ordered Ga$_{1.5}$Al$_{0.5}$Br$_{3}$ in No. 36
functional: r²SCAN+rVV10 shifted to the HSE06 gap
refractive index in the long-wavelength limit: 2.06
high-frequency dielectric constant: 4.26
RI at 589 nm: 2.16
long-wavelength birefringence: 0.033
birefringence Δn at 589 nm: 0.045
V$_{d}$: 15

BiCs$_{2}$F$_{6}$ in No. 164, neutral vacant Cs site (VCs), 27-atom supercell
functional: r²SCAN+D3(BJ)-ATM+SOC
remark: doubtful: the average over energy may be far from the value at the Fermi level itself, and can even change the other way
DOS within ~0.4 eV of E$_{F}$: 0.316 states/eV per atom

Zn$_{4}$B$_{2}$S$_{6}$O$_{25}$ in No. 147
functional: r²SCAN
shortest B–O bond length: 1.35 Å
shortest S–O bond length: 1.45 Å
shortest Zn–O bond length: 2.01 Å

AuNaTe in No. 194, free holes
functional: r²SCAN + spin-orbit coupling
remark: The undoped crystal's own electrons and holes change the coefficient by 10 μV/K or more up to 10²⁰ per cm³ at 300 K, up to 10²⁰ at 600 K and up to 10²⁰ at 900 K, and the second set's often at heavier doping and lower temperature too. Those values, of which some even have their sign reversed, hang on the overlap, and on giving electrons and holes the same relaxation time. r2SCAN can close a real gap
Seebeck coefficient (1e+18 cm⁻³ doping, 300 K): -15 μV/K
Seebeck coefficient (1e+19 cm⁻³ doping, 300 K): -4 μV/K
Seebeck coefficient (1e+20 cm⁻³ doping, 300 K): 35 μV/K
Seebeck coefficient (1e+21 cm⁻³ doping, 300 K): 30 μV/K

LiCO$_{3}$ in No. 167
functional: GGA-PBEsol
DOS within ~0.2 eV of E$_{F}$: 0.588 states/eV per atom

SnRh$_{5}$ in No. 65
functional: r²SCAN
Rh 4d PDOS per atom integrated over occupied states: 8.2
centre of gravity of the occupied Rh 4d states with respect to the Fermi energy: -2.77 eV
Sn 5s PDOS per atom integrated over occupied states: 1.3
centre of gravity of the occupied Sn 5s states with respect to the Fermi energy: -8.67 eV
Sn 5p PDOS per atom integrated over occupied states: 2.6
centre of gravity of the occupied Sn 5p states with respect to the Fermi energy: -4.44 eV

monoclinic NbO$_{5}$P
functional: HSE06
net spin moment: 0.00 μB per atom

Al$_{0.8125}$Ga$_{0.1875}$As$_{0.6875}$P$_{0.3125}$/GaAs heterojunction on GaAs(001)
functional: HSE06 + spin-orbit coupling
conduction band offset of the second layer with respect to the first layer: -0.035 eV
valence band offset of the first layer with respect to the second layer: -0.579 eV
calculated band gap of the first layer: 1.918 eV
calculated band gap of the second layer: 1.304 eV

CsRbNiCl4 in P21/m
functional: r²SCAN+U+rVV10
net spin moment: 0.00 μB per atom

Lu2WO6 in P212121
functional: r²SCAN
mean atomic volume: 12.4 Å³ per atom
experimental value: Lu2WO6 (P2/c): volume = 11.96 Å³/atom (300 K, diffraction)

RbGaPH in P3m1, (11-20) surface, 5.9 Å film
functional: LDA
VBM depth below vacuum: 3.32 eV

WTi$_{2}$Si$_{2}$ in No. 127
functional: GGA-PBEsol
lowest zone-center optical phonon frequency (negative if imaginary): 92.05 1/cm
ρ$_{ab}$ (phonon-limited, 300 K): 30.15 micro-ohm cm
phonon-limited electrical resistivity ρ$_{c}$ at 300 K: 33.39 micro-ohm cm
total EPC strength λ: 0.246
electron mean free path at 300 K: 8.120 nm

BaIrCu2 in R3m, 193Ir Mössbauer spectrum
functional: r²SCAN
isomer shift (IS) at the Ir site relative to Ir metal: 1.14 mm/s

V$_{2}$Tl$_{3}$Br$_{9}$ in No. 194
functional: r²SCAN+U+rVV10
Br 4p-band center vs. VBM (occupied states): -2.14 eV

WRb$_{2}$CsCl$_{8}$ in No. 2
functional: r²SCAN+U+rVV10
hull distance: 86 meV/atom
calculated density: 3.46 g/cm3

CaO, (110) in-plane biaxial strain of +2%
functional: PBEsol0
mean atomic volume: 13.9 Å³ per atom
experimental value: unstrained CaO (Fm-3m): volume = 13.97 Å³/atom (293 K, diffraction)